Simulation summary

formula  space group  expt.  method  V/N [Å³ per atom]
PuBr3-type DyCl3  -  volume 23.97 Å³/atom (diffraction)  r2SCAN+rVV10  23
orthorhombic Na4AgVCl8  Cmmm, no. 65  -  r2SCAN+U+rVV10  24